Computed values

We ran r2SCAN meta-GGA on Cs$_2$LaNp$_3$O$_{12}$ (R-3m) and found that its energy above hull is 27 meV/atom, its cohesive energy is 5.85 eV/atom, its states at Fermi level is 0.82 per eV per atom, its unenhanced Sommerfeld coefficient is 34.9 mJ/(mol K²), its density is 6.25 g/cm³ and its formation energy with spin-orbit coupling is -2.991 eV/atom.
When Ba2UCd2As4 (C2/m) is calculated with r2SCAN+rVV10, the energy above hull is 0.0 meV/atom, the cohesive energy is 3.82 eV/atom, the states at Fermi level is 0.21 per eV per atom, the unenhanced Sommerfeld coefficient is 4.32 mJ/(mol K²), the density is 6.92 g/cm³ and the formation energy with spin-orbit coupling is -1.008 eV/atom.
When RuIr2 (Immm) is calculated with r2SCAN meta-GGA, the energy above hull is 7 meV/atom, the cohesive energy is 6.89 eV/atom, the states at Fermi level is 0.88 per eV per atom, the unenhanced Sommerfeld coefficient is 6.21 mJ/(mol K²), the density is 19.25 g/cm³ and the formation energy with spin-orbit coupling is -0.047 eV/atom.
We ran r2SCAN meta-GGA on Sc$_6$RuPd$_5$ (Cmmm) and found that its energy above hull is 11 meV/atom, its cohesive energy is 5.12 eV/atom, its states at Fermi level is 0.58 per eV per atom, its unenhanced Sommerfeld coefficient is 16.3 mJ/(mol K²) and its density is 7.12 g/cm³.
We ran r2SCAN meta-GGA on Pd$_5$Ga$_2$ (Pnma) and found that its energy above hull is 1 meV/atom, its cohesive energy is 4.31 eV/atom, its states at Fermi level is 0.25 per eV per atom, its unenhanced Sommerfeld coefficient is 4.13 mJ/(mol K²) and its density is 10.86 g/cm³.
We ran r2SCAN meta-GGA on Zr$_3$S (Cmcm) and found that its energy above hull is 28 meV/atom, its cohesive energy is 5.92 eV/atom, its states at Fermi level is 0.50 per eV per atom, its unenhanced Sommerfeld coefficient is 4.68 mJ/(mol K²) and its density is 6.49 g/cm³.
When Ca11SnSb9 (Iba2) is calculated with r2SCAN+rVV10, the energy above hull is 2 meV/atom, the cohesive energy is 3.65 eV/atom, the states at Fermi level is 0.32 per eV per atom, the unenhanced Sommerfeld coefficient is 15.8 mJ/(mol K²), the density is 4.42 g/cm³ and the formation energy with spin-orbit coupling is -1.122 eV/atom.
We ran r2SCAN meta-GGA on Ti$_2$Ta$_4$V (P-1) and found that its energy above hull is 81 meV/atom, its cohesive energy is 6.50 eV/atom, its states at Fermi level is 1.15 per eV per atom, its unenhanced Sommerfeld coefficient is 18.90 mJ/(mol K²), its density is 11.94 g/cm³ and its formation energy with spin-orbit coupling is 0.042 eV/atom.
When Ba$_4$PdIn (P2$_1$/m) is calculated with r2SCAN meta-GGA, the energy above hull is 64 meV/atom, the cohesive energy is 2.83 eV/atom, the states at Fermi level is 0.93 per eV per atom, the unenhanced Sommerfeld coefficient is 13.14 mJ/(mol K²) and the density is 5.15 g/cm³.
When YbCoIn5 (P4/mmm) is measured, the Sommerfeld coefficient is 11.62 mJ/(mol K²) (at a low temperature, from the heat capacity, on a single crystal). When YbCoIn$_5$ (P4/mmm) is calculated with r2SCAN meta-GGA, the energy above hull is 0.0 meV/atom, the cohesive energy is 2.96 eV/atom, the states at Fermi level is 0.35 per eV per atom, the unenhanced Sommerfeld coefficient is 5.81 mJ/(mol K²), the density is 8.68 g/cm³ and the formation energy with spin-orbit coupling is -0.289 eV/atom.
We ran r2SCAN+rVV10 on Cs$_2$Pu$_2$Cl$_7$ (Cmmm) and found that its energy above hull is 28 meV/atom, its cohesive energy is 4.07 eV/atom, its states at Fermi level is 0.74 per eV per atom, its unenhanced Sommerfeld coefficient is 19.1 mJ/(mol K²), its density is 4.59 g/cm³ and its formation energy with spin-orbit coupling is -2.376 eV/atom.
When CoSe (B8, P63/mmc) is measured, the density is 7.647 g/cm³. When CoSe (P63/mmc) is measured, the cohesive energy is 3.74 eV per atom (heats of formation). We ran r2SCAN+rVV10 on CoSe (Pmmn) and found that its energy above hull is 101 meV/atom, its cohesive energy is 4.05 eV/atom, its states at Fermi level is 0.43 per eV per atom, its unenhanced Sommerfeld coefficient is 2.04 mJ/(mol K²) and its density is 6.00 g/cm³.